Computed values

Q: What does r2SCAN+rVV10 give for Ir₃Si₄(100) on an Y₂BiO₂(103) substrate?
A: The work of separation is 1.90 J/m², the shortest distance across is 1.67 Å and the contact potential is 0.785 eV.

Task: estimate the DFT-r2SCAN result for AcRhTcO6 (P312).
Answer: Neel temperature 42 K, mean field temperature 55 K, Curie Weiss temperature 31 K, magnon bandwidth 37 meV, fastest magnon speed 7.1 km/s and slowest magnon speed 4.9 km/s

Task: estimate the DFT-HSE06 result for C₄H₇N₅O (P1̄).
Answer: calculated band gap 3.9 eV

Q: What does DFT-r2SCAN give for AlCu₂SrSe₄ (I4̄2m)?
A: The mean Bader basin volume (Sr) is 18.9 Å³, the mean Bader basin volume (Cu) is 16.1 Å³, the mean Bader basin volume (Al) is 6.0 Å³ and the mean Bader basin volume (Se) is 31.2 Å³.

Q: What does r2SCAN+D3(BJ) give for C₆Al₂Cl₁₀N₂S₄ (P1̄) (under an applied pressure of 0.5 GPa)?
A: The volume is 21 Å³ per atom.
When C6Al2Cl10N2S4 (P-1) at ambient pressure is measured, the volume is 22.63 Å³/atom (293 K, diffraction).

Task: estimate the DFT-r2SCAN result for Cu₂Ba₂Se₃ (P1̄).
Answer: formation energy -1.4 eV per atom

Task: estimate the r2SCAN, against HSE06's band edges result for a hydrogen interstitial (Hᵢ) in MoCu₂O₄ (Fddd).
Answer: defect's donor level, below the conduction-band bottom 1.51 eV, defect's deepest level, from the nearer band edge 1.16 eV, defect's acceptor level, above the valence-band top 1.16 eV and formation energy of interstitial H⁺ at the valence-band top 0.43 eV

Q: What does DFT-r2SCAN give for HfZn3 (P63/mmc)?
A: The plasma frequency is 4.55 eV, the rms Fermi velocity is 5.23 ×10⁵ m/s, the resistivity times mean free path is 13.8 ×10⁻¹⁶ Ω m², the lowest plasma frequency is 4.41 eV, the highest plasma frequency is 4.62 eV and the resistivity times mean free path along best axis is 13.7 ×10⁻¹⁶ Ω m².